formula & symmetry & method & calculated band gap [eV] & lab value \\
\hline
monoclinic C9H4FeN2O4 & P2_1/c, No. 14 & r²SCAN+rVV10 & 1.08 & - \\
Na2MgSnS4 & P2/m & r²SCAN+rVV10 & 1.07 & - \\
Pb4Hg2SeTe5 & Cm & HSE06 hybrid DFT & 1.02 & - \\
rhombohedral P2S6Sn2 & R-3, No. 148 & G0W0 with spin-orbit coupling & 2.37 & - \\
tetragonal AsCuGeZr & P4/nmm, No. 129 & optPBE-vdW & 0.00 & - \\
SrCaMn4Ge4 & Cmmm & PBEsol+SOC & 0.00 & - \\
rhombohedral AsPSrTh & R3m, No. 160 & DD-RSH-CAM with spin-orbit coupling & 0.57 & - \\
monoclinic AsCdO5Tl & C2/c, No. 15 & HSE06 hybrid DFT & 2.26 & - \\
tetragonal AgAl3Ca2Zn4 & P-4m2, No. 115 & r2SCAN meta-GGA & 0.00 & - \\
monoclinic AsCoP & P2_1/c, No. 14 & r²SCAN0 & 1.44 & - \\
orthorhombic AgAu4BrI4 & I2_12_12_1, No. 24 & HSEsol & 2.53 & - \\
cubic Fe2Rh & Fd-3m, No. 227 & PBEsol+DMFT & 0.00 & - \\
tetragonal CuPt3Rh & I4mm, No. 107 & DFT-LDA & 0.00 & - \\
cubic HfLi3NaS4 & P-43m, No. 215 & evGW0@r²SCAN & 5.82 & - \\
C12H20MgN2 & P-1 & r²SCAN+rVV10 & 1.74 & - \\
orthorhombic Ag3Sn & Imm2, No. 44 & WC & 0.00 & Ag3Sn (Pmmn): band gap 0 eV (a metal, no gap) \\
monoclinic AuP2Si4 & C2/m, No. 12 & HSE06 hybrid DFT & 0.00 & - \\
CdHg3S4 & P-43m & r²SCANh & 0.72 & - \\
cubic NpPu3S4 & Pm-3m, No. 221 & HSE06 hybrid DFT & 0.00 & - \\
pseudowollastonite-type SrGeO3 & C2/c & HSE06 hybrid DFT & 5.29 & band gap 5.2 eV (optical transmission) \\
monoclinic Ag4Al7 & Cm, No. 8 & r2SCAN meta-GGA & 0.00 & - \\
tetragonal F7IXe & I4/m, No. 87 & HSE06 hybrid DFT & 4.85 & - \\
orthorhombic BiPt5Y10 & Aea2, No. 41 & r2SCAN meta-GGA & 0.00 & - \\
tetragonal GeMg2Ru4Zr & P4/mmm, No. 123 & r2SCAN meta-GGA & 0.00 & - \\